DFT results

DFT (PBEsol) predicts that MoV₂N (C2/m, monoclinic) has a Poisson's ratio (Hill) of 0.308, a longitudinal wave velocity of the polycrystalline aggregate of 7.385 km s⁻¹, a speed of sound (shear waves, polycrystal) of 3.889 km s⁻¹ and a Debye temperature ΘD from the average sound velocity of 572.4 K.

Measurements on InP (F-43m) find a Poisson's ratio of 0.292 (isotropic average of measured elastic constants), a transverse speed of sound of 3.1 km/s and a Debye temperature of 321 K. Measurements on InP (zincblende, F-43m) find a longitudinal speed of sound of 5.13 km/s (300 K). r2SCAN meta-GGA predicts that NaCl-type indium(III) phosphide has a Poisson's ratio (Hill) of 0.290, a longitudinal wave velocity of the polycrystalline aggregate of 4.897 km s⁻¹, a speed of sound (shear waves, polycrystal) of 2.665 km s⁻¹ and a Debye temperature ΘD from the average sound velocity of 322.0 K.

DFT (PBEsol) predicts that Mo6PtAl (Pm-3) has a Poisson's ratio (Hill) of 0.292, a longitudinal wave velocity of the polycrystalline aggregate of 6.325 km s⁻¹, a speed of sound (shear waves, polycrystal) of 3.429 km s⁻¹ and a Debye temperature ΘD from the average sound velocity of 460.8 K.

DFT (PBEsol) predicts that ordered NaBr₀.₇₅I₀.₂₅ (Pm3̄m, cubic) has a Poisson's ratio (Hill) of 0.268, a longitudinal wave velocity of the polycrystalline aggregate of 3.179 km s⁻¹, a speed of sound (shear waves, polycrystal) of 1.790 km s⁻¹ and a Debye temperature ΘD from the average sound velocity of 195.6 K.

SOGGA11 gives V₃CuN (Pm3̄m, cubic) a Poisson's ratio (Hill) of 0.328, a longitudinal wave velocity of the polycrystalline aggregate of 7.026 km s⁻¹, a speed of sound (shear waves, polycrystal) of 3.553 km s⁻¹ and a Debye temperature ΘD from the average sound velocity of 514.3 K.

r2SCAN meta-GGA gives Zr₆PtSn (Pm3̄, cubic) a Poisson's ratio (Hill) of 0.316, a longitudinal wave velocity of the polycrystalline aggregate of 4.687 km s⁻¹, a speed of sound (shear waves, polycrystal) of 2.430 km s⁻¹ and a Debye temperature ΘD from the average sound velocity of 292.9 K.

DFT (PBEsol) gives ScTaB₂ (Amm2, orthorhombic) a Poisson's ratio (Hill) of 0.160, a longitudinal wave velocity of the polycrystalline aggregate of 7.084 km s⁻¹, a speed of sound (shear waves, polycrystal) of 4.508 km s⁻¹ and a Debye temperature ΘD from the average sound velocity of 647.2 K.

DFT (PBEsol) predicts that HfTiSi (Ima2, orthorhombic) has a Poisson's ratio (Hill) of 0.218, a longitudinal wave velocity of the polycrystalline aggregate of 5.797 km s⁻¹, a speed of sound (shear waves, polycrystal) of 3.481 km s⁻¹ and a Debye temperature ΘD from the average sound velocity of 448.4 K.